CoAs2 (P21/c): theory against experiment

Lattice thermal conductivity at 300 K
- calculated, PET-OMat-S (machine-learned potential): 18.96 W/(m K)
- calculated, Boltzmann equation in r2SCAN: 27.8 W/(m K)
- calculated, DFT-PBEsol: 26.97 W/(m K)
- calculated, DFT-r2SCAN: 27.58 W/(m K)
- calculated, Boltzmann equation in PET-MAD, on a structure that the potential relaxed and DFT didn't, by the Boltzmann equation in a learned potential: 24.43 W/(m K)
- calculated, Boltzmann equation in r2SCAN+rVV10: 29.74 W/(m K)
- experiment: 11.7 W/(m K) (thermal conductivity, polycrystal, 300 K, total thermal conductivity)

Entropy at 300 K
- calculated, DFT-r2SCAN: 77.85 J/(K mol CoAs2)
- calculated, PET-OMAD-S (machine-learned potential): 81.33 J/(K mol CoAs2)
- calculated, DFT-PBEsol: 78.15 J/(K mol CoAs2)
- experiment: 92.9 J/(mol K) (standard entropy, 298 K)

Density
- calculated, DFT-PBE: 7.38 g/cm³
- calculated, DFT-PBEsol: 7.687 g/cm³
- calculated, r2SCAN+rVV10: 7.61 g/cm³
- calculated, DFT-r2SCAN: 7.54 g/cm³
- experiment: 7.477 g/cm³ (Co-safflorite, monoclinic, 299 K, X-ray cell volume)
- experiment: 7.2 g/cm³ (monoclinic, 298 K)
- experiment: 7.4 g/cm³
- experiment: 7.479 g/cm³ (monoclinic, 300 K)